DFT results

Calculations on KAuAl<sub>2</sub>Te<sub>3</sub>Se (space group I4<sub>1</sub>/acd) (temperature: 300) with DFT (r2SCAN) yield a lattice thermal conductivity along the most conductive direction at room temperature (BTE, r2SCAN) of 0.33 W/mK, a directionally averaged lattice thermal conductivity κ<sub>l</sub> at room temperature for a monoisotopic composition (Peierls–Boltzmann equation, r2SCAN) of 0.32 W/mK, a relative weight of four-phonon processes in the scattering of heat-conducting phonons at room temperature (r2SCAN Boltzmann transport) of 17.7 %, a phonon MFP at 50% of cumulative κ<sub>L</sub> at room temperature from the Boltzmann transport equation with r2SCAN of 15.1 nm, a phononic thermal conductivity κ<sub>ph</sub> parallel to the crystallographic a axis at room temperature from the BTE at the r2SCAN level of 0.31 W/mK and a lattice thermal conductivity along the b axis at room temperature (BTE, r2SCAN) of 0.31 W/mK.

Calculations on ferroelectric LiNbO<sub>3</sub> (space group R3c) with DFT (r2SCAN) yield a lattice thermal conductivity along the most conductive direction at room temperature (BTE, r2SCAN) of 5.51 W/mK and a fraction of bulk lattice thermal conductivity retained at a grain size of 50 nm at room temperature (r2SCAN) of 72.3 %.

With r2SCAN+rVV10, we obtain for Mg<sub>2</sub>CdZnS<sub>4</sub> (space group I-42m) a lattice thermal conductivity along the most conductive direction at room temperature (BTE, r2SCAN) of 10.48 W/mK.

Calculations on CaPb<sub>2</sub>O<sub>3</sub> (space group Pnma) with DFT (r2SCAN) yield a lattice thermal conductivity along the most conductive direction at room temperature (BTE, r2SCAN) of 7.18 W/mK.

Calculations on K<sub>2</sub>PtO<sub>2</sub> (space group Immm) with r2SCAN+rVV10 yield a lattice thermal conductivity along the most conductive direction at room temperature (BTE, r2SCAN) of 34.38 W/mK.

Calculations on Mg<sub>2</sub>TaN<sub>3</sub> (space group Cmc2<sub>1</sub>) with DFT (r2SCAN) yield a lattice thermal conductivity along the most conductive direction at room temperature (BTE, r2SCAN) of 37.59 W/mK.

With DFT (r2SCAN), we obtain for AuScS2 (space group R-3m) a lattice thermal conductivity along the most conductive direction at room temperature (BTE, r2SCAN) of 9.56 W/mK.

In experiments on GeSe (Pnma), the thermal conductivity is 1.8 W/(m K) (polycrystal, 300 K). With r2SCAN+rVV10, we obtain for alpha-GeSe (space group Pnma) (temperature: 300) a lattice thermal conductivity along the most conductive direction at room temperature (BTE, r2SCAN) of 8.98 W/mK, a directionally averaged lattice thermal conductivity κ<sub>l</sub> at room temperature for a monoisotopic composition (Peierls–Boltzmann equation, r2SCAN) of 4.92 W/mK, a relative weight of four-phonon processes in the scattering of heat-conducting phonons at room temperature (r2SCAN Boltzmann transport) of 12.0 %, a phonon MFP at 50% of cumulative κ<sub>L</sub> at room temperature from the Boltzmann transport equation with r2SCAN of 23.8 nm, a phononic thermal conductivity κ<sub>ph</sub> parallel to the crystallographic a axis at room temperature from the BTE at the r2SCAN level of 1.40 W/mK and a lattice thermal conductivity along the b axis at room temperature (BTE, r2SCAN) of 8.98 W/mK.